compound & space group & case & method & result & observed \\
\hline
cubic dirubidium selenide & - & at 1 GPa & DFT (r2SCAN) & volume 40.9 Å³ per atom & Rb2Se (Fm-3m) at ambient pressure: volume = 42.97 Å³/atom (diffraction) \\
CuI$_3$ & R$\bar{3}$m & - & r²SCAN+D4 & volume 38.1 Å³ per atom & - \\
InTh$_2$ & I4/mcm & - & DFT (r2SCAN) & magnetic moment 0.00 μB per atom & - \\
lead metaantimonate & P$\bar{3}$1m & at 6 GPa & DFT-LDA & volume 13.3 Å³ per atom & PbSb2O6 (P-31m) at ambient pressure: volume = 14.49 Å³/atom (diffraction) \\
KTlSe$_2$H$_2$ & I4/m & - & DFT (r2SCAN) & electron effective mass 0.28 electron masses & - \\
NiCrAs & P$\bar{6}$2m & treated as non-magnetic & DFT (PBE) & formation energy -0.09 eV per atom & - \\
TiHfN$_2$ & P$\bar{6}$m2 & same cell size and shape as HfZrN$_2$ & DFT (PBEsol) & density of states within about 0.2 eV of the Fermi level 0.315 states/eV per atom; Drude plasma energy (mean over directions) 3.832 eV; Drude plasma energy (in the basal plane) 2.950 eV; Drude plasma energy (along c) 5.162 eV; resistivity times mean free path, ρλ (mean over directions) 15.98 10⁻¹⁶ Ω m²; resistivity times mean free path, ρλ (in the basal plane) 26.20 10⁻¹⁶ Ω m² & - \\
PdTl2Po2 & Pbam & - & r²SCAN+rVV10 & volume 30.3 Å³ per atom & - \\